Calculated properties

Q: What does PBEsol give for t-lanthanum vanadate (remark: without LO-TO splitting)?
A: The highest optical phonon frequency at Γ is 869 cm⁻¹.
As measured, LaVO4 (monazite, P21/c) has a highest zone-centre phonon of 881 cm⁻¹ (infrared).